Simulation summary

formula	symmetry	system	functional	remark	result	measured
FeMnO6Sb	P42nm	-	r2SCAN+U	-	energy of formation -1.73 eV/atom	-
YHfB4	P6/mmm	-	PET-OMat-S (machine-learned potential)	-	volume 10.9 Å³/atom	-
CuHf2Zn3	Pmm2	-	DFT-r2SCAN	-	electrons per atom (filled shells, Hf 5d) 3.6; band centre from the Fermi level (filled shells, Hf 5d) -2.10 eV; electrons per atom (filled shells, Cu 3d) 9.7; band centre from the Fermi level (filled shells, Cu 3d) -3.38 eV; electrons per atom (filled shells, Zn 3d) 9.9; band centre from the Fermi level (filled shells, Zn 3d) -7.33 eV	-
Ca4GeS5	I4	-	DSH	-	calculated band gap 3.21 eV	-
CdMgTe2	P-4m2	-	DFT-r2SCAN	-	lattice thermal conductivity along a at 300 K by the Boltzmann equation in r2SCAN 6.21 W/(m K); lattice thermal conductivity along b at 300 K by the Boltzmann equation in r2SCAN 6.21 W/(m K); lattice thermal conductivity along c at 300 K by the Boltzmann equation in r2SCAN 5.38 W/(m K); free path beyond which half of the heat is carried at 300 K by the Boltzmann equation in r2SCAN 109.1 nm; mean lattice thermal conductivity with one isotope of each element at 300 K by the Boltzmann equation in r2SCAN 6.08 W/(m K); share of the heat-carrying phonons' scattering that is by four-phonon collisions at 300 K by the Boltzmann equation in r2SCAN 22.0 %	-
As7C8CdTa16	P-6m2	-	DFT-r2SCAN	-	bulk modulus 227 GPa	-
Li3MnNi3O8	P-1	-	r2SCAN+U	-	mean electron mass 5.10 m_e	-
Au2LaPd	Cmcm	-	DFT-r2SCAN	-	elastic constant (C11) 139 GPa; elastic constant (C12) 83.9 GPa; elastic constant (C13) 103 GPa; elastic constant (C22) 147 GPa; elastic constant (C23) 86.9 GPa; elastic constant (C33) 138 GPa	-
B2CaO4	Cccm	-	DFT-PBEsol	-	volume 9.6 Å³/atom	B2CaO4 (Pccn): volume 10.35 Å³/atom (diffraction)
Mg3Nb6O11(01-11) surface	P-3m1	Mg-terminated, with Nb beneath, from the bulk band edges	DFT-r2SCAN	-	surface electron affinity 1.89 eV	-
OScZr3	Pm-3m	-	DFT-r2SCAN	-	resistivity rise at 300 K 0.37 % per K; resistivity at 77 K 7.8 μΩ cm; resistivity of 8nm wire along best of three axes at 300 K 61 μΩ cm; current weighted mean free path at 300 K 2.4 nm; Drude lifetime at 300 K 5.6 fs; electronic thermal conductivity by Wiedemann Franz at 300 K 15 W/(m K)	-
C6H14N8O2	C2/c	-	r2SCAN+rVV10	-	elastic constant (C44) 20.3 GPa; elastic constant (C55) 3.7 GPa; elastic constant (C66) 1.3 GPa; elastic constant (C15) 1.6 GPa; elastic constant (C25) -4.6 GPa; elastic constant (C35) -6.0 GPa	-
LiEuGdTe3	C2/m	-	DFT-HSE06	-	calculated least direct gap 1.23 eV	-
AlBaFGe	P4/nmm	-	r2SCAN with spin–orbit coupling	The undoped crystal's own electrons and holes change the coefficient by 10 μV/K or more up to 10²⁰ per cm³ at 300 K, up to 10²¹ at 600 K and up to 10²¹ at 900 K, and the second set's often at heavier doping and lower temperature too. Those values hang on the overlap, and on giving electrons and holes the same relaxation time. r2SCAN can close a real gap. HSE06 gives these bands no gap	undoped conductivity over relaxation time (300 K) 39 ×10¹⁸ per Ω m s; undoped conductivity over relaxation time (600 K) 43 ×10¹⁸ per Ω m s; undoped conductivity over relaxation time (900 K) 48 ×10¹⁸ per Ω m s	-
BaCu2S3SeSn	P1	-	r2SCAN+rVV10	-	field gradient Vzz (Ba) 6.04 ×10²¹ V/m²; field gradient's asymmetry (Ba) 0.85; quadrupole coupling size (Ba) 34.5 MHz; highest NQR line (Ba) 19.2 MHz; field gradient Vzz (Sn) 3.52 ×10²¹ V/m²; field gradient's asymmetry (Sn) 0.41	-
Br4HfI2Tl2	C2/m	-	r2SCAN+rVV10	-	electron density of states mass 2.7 m_e; effective density of conduction states at 300 K 1.1e+20 per cm³; distance to the next conduction band 0.00 eV; hole mass 1.6 m_e; hole density of states mass 4.7 m_e; effective density of valence states at 300 K 2.5e+20 per cm³	-